## Rb2KInBr4 [P2/m], ε_[001] = +1%, uniaxial
PET-OMAD-S (machine-learned potential) results
cell volume per atom: 37 A^3/atom

## KPbHF6 [P1]
DFT-r2SCAN results
cell volume per atom: 15 A^3/atom

## Cs2NaVBr6 [Fm-3m]
r2SCAN+U+rVV10 results
cell volume per atom: 32 A^3/atom

## KOsSi [P4/nmm]
optB86b-vdW results
cell volume per atom: 23 A^3/atom

## AcAg2HgF8 [P-1]
DFT-r2SCAN results
cell volume per atom: 16 A^3/atom

## CsK2I2Br [Cmmm]
r2SCAN+D4 results
cell volume per atom: 47 A^3/atom

## ZrRhP [P2_1/m]
DFT-r2SCAN results
cell volume per atom: 15 A^3/atom

## In [R-3m], non-spin-polarized
DFT-r2SCAN results
cell volume per atom: 27 A^3/atom
experiment: In (I4/mmm): volume 25.49 Å³/atom (diffraction)

## Ti2VMo2 [I4/mmm]
DFT-r2SCAN results
cell volume per atom: 16 A^3/atom

## Sc2SnSe5 [C2/m]
r2SCAN+rVV10 results
cell volume per atom: 25 A^3/atom

## Sb5Se [Imm2]
r2SCAN+rVV10 results
cell volume per atom: 29 A^3/atom

## KMg(SO4)2 [P-1]
DFT-r2SCAN results
cell volume per atom: 14 A^3/atom